At the PBE+D3(BJ) level, a sheet of NiSe (P4/nmm) (4 layers) shows a cleavage energy of 0.88 J/m².
At the r²SCAN level, Ni5Al4Sn (P4/mmm) shows a resistivity at 300 K of a square wire 8 nm wide in r2SCAN of 17.5 μΩ cm.
According to r²SCAN, cristobalite-type BAsO4 (I-4) has a bulk modulus of 58 GPa. In experiments on it, the bulk modulus is 49 GPa (powder, high-pressure X-ray diffraction).
According to r²SCAN, NdRhSi (P213) has a volume of 21.0 Å³ per atom.
At the r2SCAN+rVV10 level, HgGe3Te4 (Pm-3m) shows a formation energy of -0.03 eV per atom.
At the r2SCAN+rVV10, averaged at 300 K level, Tl2HfSe3 (P21/m) shows a mean hole mass of 0.32 mₑ.
According to r2SCAN+rVV10, Ag2ZnSe2 (P-4m2) has a bulk modulus of 68 GPa.
According to r2SCAN+U, CoPtF6 (R-3) has a largest atomic moment of 2.64 μB, a magnetisation of 0.35 T and a lead of parallel spins over the best other order of 1 meV per magnetic atom.
At the PBE level, Ta4Cu3Al3Si2 (Amm2) shows a net magnetic moment of 0.00 μB per atom.
At the r²SCAN level, TiCo2Pt (P4/mmm) shows a density of 11.61 g/cm³, an energy above competing phases of 5 meV/atom, a cohesive energy of 5.45 eV/atom and a states at Fermi level of 0.56 per eV per atom.
According to r2SCAN+rVV10, CrP2O7 (C2) has a formation energy of -2.28 eV per atom.
At the HSE (33% exact exchange) defect energies with mass action level, CuInSe2 grown at 350 °C with copper share 0.75 and anion share 1, incorporating 17% CuInS2 and 10^15 sodium dopant atoms per cm³ shows a log10 of the holes per cm³ of 17.61, a log10 of the compensating charge per cm³ of 12.84 and a supersaturation of -0.183 eV.
At the r²SCAN level, SrGaGeH (P3m1) shows a volume of 19.2 Å³ per atom.
At the PBE level, AgVO3 (C2/m) shows a calculated least direct gap of 2.47 eV.
At the r2SCAN+rVV10 level, Tl2SbAsO6 (P-31c) shows a volume of 16.4 Å³ per atom.
At the r2SCAN+rVV10 level, La3Ac3B2N7 (Cm) shows a volume of 16.5 Å³ per atom.